At the r2SCAN level, TiSi3O8 in Pmmm shows a min. optical phonon freq. at Γ (imag. as negative) of 164.1 cm⁻¹, an average linear thermal expansion coefficient at room temperature of 4.685 ppm/K, a Gruneisen gamma at room temperature of 1.307, a constant-pressure heat capacity at room temperature of 183.2 J/(mol K) and an entropy at 298.15 K of 122.8 J/(mol K).
According to PET-OMAD-S (machine-learned potential), Sr3MgO in Pm-3m has a min. optical phonon freq. at Γ (imag. as negative) of 91.09 cm⁻¹, an average linear thermal expansion coefficient at room temperature of 23.69 ppm/K, a Gruneisen gamma at room temperature of 1.895, a constant-pressure heat capacity at room temperature of 125.10 J/(mol K) and an entropy at 298.15 K of 200.25 J/(mol K).
At the PET-OMAD-S (machine-learned potential) level, CdSnPAs in I212121 shows a min. optical phonon freq. at Γ (imag. as negative) of 50.60 cm⁻¹, an average linear thermal expansion coefficient at room temperature of 4.085 ppm/K, a Gruneisen gamma at room temperature of 0.484, a constant-pressure heat capacity at room temperature of 93.28 J/(mol K) and an entropy at 298.15 K of 145.92 J/(mol K).
According to PBEsol, IrCuAl2 in P4/mmm has a min. optical phonon freq. at Γ (imag. as negative) of 122.7 cm⁻¹, an average linear thermal expansion coefficient at room temperature of 11.84 ppm/K, a Gruneisen gamma at room temperature of 2.225, a constant-pressure heat capacity at room temperature of 93.20 J/(mol K) and an entropy at 298.15 K of 116.84 J/(mol K).
At the PBEsol level, AuAgSe4 in P2/c shows a min. optical phonon freq. at Γ (imag. as negative) of 53.22 cm⁻¹, an average linear thermal expansion coefficient at room temperature of 14.88 ppm/K, a Gruneisen gamma at room temperature of 1.021, a constant-pressure heat capacity at room temperature of 145.98 J/(mol K) and an entropy at 298.15 K of 245.94 J/(mol K).
According to PBEsol, NbSi4C5 in I-4m2 has a min. optical phonon freq. at Γ (imag. as negative) of 124.7 cm⁻¹, an average linear thermal expansion coefficient at room temperature of 0.631 ppm/K, a Gruneisen gamma at room temperature of 0.173, a constant-pressure heat capacity at room temperature of 155.2 J/(mol K) and an entropy at 298.15 K of 131.8 J/(mol K).
According to r2SCAN, cubic double perovskite Ba2ScTaO6 has a min. optical phonon freq. at Γ (imag. as negative) of 105.6 cm⁻¹, an average linear thermal expansion coefficient at room temperature of 7.370 ppm/K, a Gruneisen gamma at room temperature of 1.495, a constant-pressure heat capacity at room temperature of 206.0 J/(mol K) and an entropy at 298.15 K of 233.0 J/(mol K).
According to r2SCAN, W2MoPt in P4/mmm has a min. optical phonon freq. at Γ (imag. as negative) of 124.3 cm⁻¹, an average linear thermal expansion coefficient at room temperature of 6.781 ppm/K, a Gruneisen gamma at room temperature of 2.390, a constant-pressure heat capacity at room temperature of 99.24 J/(mol K) and an entropy at 298.15 K of 149.36 J/(mol K).
At the PET-OMAD-S (machine-learned potential) level, ZrIrBi in F-43m shows a min. optical phonon freq. at Γ (imag. as negative) of 142.3 cm⁻¹, an average linear thermal expansion coefficient at room temperature of 6.301 ppm/K, a Gruneisen gamma at room temperature of 1.400, a constant-pressure heat capacity at room temperature of 72.60 J/(mol K) and an entropy at 298.15 K of 115.35 J/(mol K).
At the PBEsol level, magnesium metavanadate (MgV2O6) in C2/m shows a min. optical phonon freq. at Γ (imag. as negative) of 93.68 cm⁻¹, an average linear thermal expansion coefficient at room temperature of 13.71 ppm/K, a Gruneisen gamma at room temperature of 0.456, a constant-pressure heat capacity at room temperature of 164.07 J/(mol K) and an entropy at 298.15 K of 170.73 J/(mol K). Experimentally, MgV2O6 (C2/m) has a heat capacity of 39.47 cal/(mol K) (298 K) and a standard entropy of 161 J/(mol K) (298 K).
According to PBEsol, ZrAuIn in F-43m has a min. optical phonon freq. at Γ (imag. as negative) of 155.6 cm⁻¹, an average linear thermal expansion coefficient at room temperature of 8.345 ppm/K, a Gruneisen gamma at room temperature of 1.680, a constant-pressure heat capacity at room temperature of 72.78 J/(mol K) and an entropy at 298.15 K of 112.29 J/(mol K).
At the r2SCAN level, In2Al2PSb3 in P-4m2 shows a min. optical phonon freq. at Γ (imag. as negative) of 49.12 cm⁻¹, an average linear thermal expansion coefficient at room temperature of 5.176 ppm/K, a Gruneisen gamma at room temperature of 0.664, a constant-pressure heat capacity at room temperature of 185.44 J/(mol K) and an entropy at 298.15 K of 279.84 J/(mol K).
According to r2SCAN, orthorhombic ferrous disulfide (FeS2) (pressure: 8 GPa) has a min. optical phonon freq. at Γ (imag. as negative) of 220.2 cm⁻¹, an average linear thermal expansion coefficient at room temperature of 6.043 ppm/K, a Gruneisen gamma at room temperature of 1.378, a constant-pressure heat capacity at room temperature of 59.58 J/(mol K) and an entropy at 298.15 K of 47.79 J/(mol K). Measurements on FeS2 (Pa-3) at ambient pressure find a linear thermal expansion coefficient of 12.5 10⁻⁶/K (powder, 298 to 773 K, neutron diffraction) and a Grüneisen parameter of 1.5 (at normal volume (V/V0 = 1)). Measurements on FeS2 (marcasite, Pnnm) at ambient pressure find a heat capacity of 62 J/(mol K) and a standard entropy of 53.9 J/(mol K) (298.15 K).
At the PET-OMAD-S (machine-learned potential) level, TaZrB4 in P6/mmm shows a min. optical phonon freq. at Γ (imag. as negative) of 165.0 cm⁻¹, an average linear thermal expansion coefficient at room temperature of 8.288 ppm/K, an in-plane (⊥ c) coefficient of linear thermal expansion at room temperature of 6.790 ppm/K, a linear thermal expansion coefficient parallel to the c axis at room temperature of 11.28 ppm/K, a Gruneisen gamma at room temperature of 1.960 and a constant-pressure heat capacity at room temperature of 100.80 J/(mol K).
According to r2SCAN, SiSSe in I212121 has a min. optical phonon freq. at Γ (imag. as negative) of 72.88 cm⁻¹, an average linear thermal expansion coefficient at room temperature of 10.07 ppm/K, a Gruneisen gamma at room temperature of 0.539, a constant-pressure heat capacity at room temperature of 64.02 J/(mol K) and an entropy at 298.15 K of 82.02 J/(mol K).
At the PET-OMAD-S (machine-learned potential) level, α-TiAu shows a min. optical phonon freq. at Γ (imag. as negative) of 106.4 cm⁻¹, an average linear thermal expansion coefficient at room temperature of 10.16 ppm/K, a Gruneisen gamma at room temperature of 1.919, a constant-pressure heat capacity at room temperature of 47.74 J/(mol K) and an entropy at 298.15 K of 69.58 J/(mol K).
According to PET-OMAD-S (machine-learned potential), ScB3N4 in P-43m has a min. optical phonon freq. at Γ (imag. as negative) of 379.9 cm⁻¹, an average linear thermal expansion coefficient at room temperature of 5.155 ppm/K, a Gruneisen gamma at room temperature of 1.422, a constant-pressure heat capacity at room temperature of 108.88 J/(mol K) and an entropy at 298.15 K of 68.864 J/(mol K).
At the r2SCAN level, tellurium (Te) in P3121 (pressure: 1 GPa) shows a min. optical phonon freq. at Γ (imag. as negative) of 88.34 cm⁻¹, an average linear thermal expansion coefficient at room temperature of 19.33 ppm/K, an in-plane (⊥ c) coefficient of linear thermal expansion at room temperature of 29.55 ppm/K, a Gruneisen gamma at room temperature of 1.066, a constant-pressure heat capacity at room temperature of 24.96 J/(mol K) and an entropy at 298.15 K of 49.12 J/(mol K). When Te (P3121) at ambient pressure is measured, the Grüneisen parameter is 0.92 (298 K) and the heat capacity is 25.5 J/(mol K) (293 K). When Te (hexagonal, P3121) at ambient pressure is measured, the linear thermal expansion coefficient is 16.8 10⁻⁶/K and the standard entropy is 11.88 cal/(mol K). When Te (trigonal, P3121) at ambient pressure is measured, the linear thermal expansion coefficient is 27.5 10⁻⁶/K (in the basal plane, 303 K).
According to PET-OMAD-S (machine-learned potential), CdAlAsSe in R3m has a min. optical phonon freq. at Γ (imag. as negative) of 48.09 cm⁻¹, an average linear thermal expansion coefficient at room temperature of 5.376 ppm/K, a Gruneisen gamma at room temperature of 0.617, a constant-pressure heat capacity at room temperature of 92.80 J/(mol K) and an entropy at 298.15 K of 139.80 J/(mol K).
According to r2SCAN, barium monosulfide (BaS) in P63/mmc has a min. optical phonon freq. at Γ (imag. as negative) of 77.56 cm⁻¹, an average linear thermal expansion coefficient at room temperature of 13.68 ppm/K, an in-plane (⊥ c) coefficient of linear thermal expansion at room temperature of 13.80 ppm/K, a linear thermal expansion coefficient parallel to the c axis at room temperature of 13.44 ppm/K, a Gruneisen gamma at room temperature of 1.436 and a constant-pressure heat capacity at room temperature of 48.80 J/(mol K). In experiments on BaS (Fm-3m), the heat capacity is 49.4 J/(mol K) (298.15 K). In experiments on BaS (cubic, Fm-3m), the linear thermal expansion coefficient is 12 10⁻⁶/K (298 to 1273 K).
At the PET-OMAD-S (machine-learned potential) level, Hf2C in Fd-3m shows a min. optical phonon freq. at Γ (imag. as negative) of 111.4 cm⁻¹, an average linear thermal expansion coefficient at room temperature of 6.075 ppm/K, a Gruneisen gamma at room temperature of 1.153, a constant-pressure heat capacity at room temperature of 62.55 J/(mol K) and an entropy at 298.15 K of 84.03 J/(mol K).
At the r2SCAN level, WTi2Si6 in C222 shows a min. optical phonon freq. at Γ (imag. as negative) of 126.2 cm⁻¹, an average linear thermal expansion coefficient at room temperature of 7.697 ppm/K, a Gruneisen gamma at room temperature of 1.571, a constant-pressure heat capacity at room temperature of 194.58 J/(mol K) and an entropy at 298.15 K of 184.59 J/(mol K).
According to PET-OMAD-S (machine-learned potential), Sr3SSe2 in Immm has a min. optical phonon freq. at Γ (imag. as negative) of 88.14 cm⁻¹, an average linear thermal expansion coefficient at room temperature of 13.71 ppm/K, a Gruneisen gamma at room temperature of 1.421, a constant-pressure heat capacity at room temperature of 147.12 J/(mol K) and an entropy at 298.15 K of 234.96 J/(mol K).
According to PBEsol, yttrium oxide fluoride (YOF) in Pnma has a min. optical phonon freq. at Γ (imag. as negative) of 64.02 cm⁻¹, an average linear thermal expansion coefficient at room temperature of 6.924 ppm/K, a Gruneisen gamma at room temperature of 0.758, a constant-pressure heat capacity at room temperature of 62.28 J/(mol K) and an entropy at 298.15 K of 62.85 J/(mol K).
At the PBEsol level, NaGaSe2 in R-3m shows a min. optical phonon freq. at Γ (imag. as negative) of 89.43 cm⁻¹, an average linear thermal expansion coefficient at room temperature of 20.61 ppm/K, an in-plane (⊥ c) coefficient of linear thermal expansion at room temperature of 18.89 ppm/K, a linear thermal expansion coefficient parallel to the c axis at room temperature of 24.05 ppm/K, a Gruneisen gamma at room temperature of 1.556 and a constant-pressure heat capacity at room temperature of 98.88 J/(mol K).
At the PET-OMAD-S (machine-learned potential) level, PtCu3 in Pm-3m shows a min. optical phonon freq. at Γ (imag. as negative) of 134.4 cm⁻¹, an average linear thermal expansion coefficient at room temperature of 13.64 ppm/K, a Gruneisen gamma at room temperature of 2.365, a constant-pressure heat capacity at room temperature of 97.64 J/(mol K) and an entropy at 298.15 K of 139.64 J/(mol K).
At the r2SCAN level, titanium(II) selenide (TiSe) in P-6m2 shows a min. optical phonon freq. at Γ (imag. as negative) of 254.3 cm⁻¹, an average linear thermal expansion coefficient at room temperature of 9.668 ppm/K, an in-plane (⊥ c) coefficient of linear thermal expansion at room temperature of 10.04 ppm/K, a linear thermal expansion coefficient parallel to the c axis at room temperature of 8.914 ppm/K, a Gruneisen gamma at room temperature of 1.583 and a constant-pressure heat capacity at room temperature of 46.46 J/(mol K).
According to PBEsol, barium dicarbide (BaC2) in C2/c has a min. optical phonon freq. at Γ (imag. as negative) of 46.11 cm⁻¹, an average linear thermal expansion coefficient at room temperature of 10.79 ppm/K, a Gruneisen gamma at room temperature of 0.930, a constant-pressure heat capacity at room temperature of 63.48 J/(mol K) and an entropy at 298.15 K of 98.10 J/(mol K). As measured, BaC2 (I4/mmm) has a heat capacity of 63.9 J/(mol K) (298.15 K) and a standard entropy of 87.9 J/(mol K) (298.15 K).
At the PET-OMAD-S (machine-learned potential) level, TiSi4C5 in I-4m2 shows a min. optical phonon freq. at Γ (imag. as negative) of 147.4 cm⁻¹, an average linear thermal expansion coefficient at room temperature of 1.818 ppm/K, a Gruneisen gamma at room temperature of 0.480, a constant-pressure heat capacity at room temperature of 148.8 J/(mol K) and an entropy at 298.15 K of 112.1 J/(mol K).
At the PET-OMAD-S (machine-learned potential) level, InAlBP3 in Pmn21 shows a min. optical phonon freq. at Γ (imag. as negative) of 61.30 cm⁻¹, an average linear thermal expansion coefficient at room temperature of 2.415 ppm/K, a Gruneisen gamma at room temperature of 0.352, a constant-pressure heat capacity at room temperature of 120.54 J/(mol K) and an entropy at 298.15 K of 134.34 J/(mol K).
At the r2SCAN level, Cd2SeTe in P3m1 shows a min. optical phonon freq. at Γ (imag. as negative) of 30.57 cm⁻¹, an average linear thermal expansion coefficient at room temperature of 4.992 ppm/K, an in-plane (⊥ c) coefficient of linear thermal expansion at room temperature of 6.132 ppm/K, a linear thermal expansion coefficient parallel to the c axis at room temperature of 2.712 ppm/K, a Gruneisen gamma at room temperature of 0.538 and a constant-pressure heat capacity at room temperature of 97.24 J/(mol K).
At the PBEsol level, stannite copper cadmium germanium selenide (Cu2CdGeSe4) in I-42m shows a min. optical phonon freq. at Γ (imag. as negative) of 42.53 cm⁻¹, an average linear thermal expansion coefficient at room temperature of 7.030 ppm/K, a Gruneisen gamma at room temperature of 0.798, a constant-pressure heat capacity at room temperature of 191.04 J/(mol K) and an entropy at 298.15 K of 309.60 J/(mol K).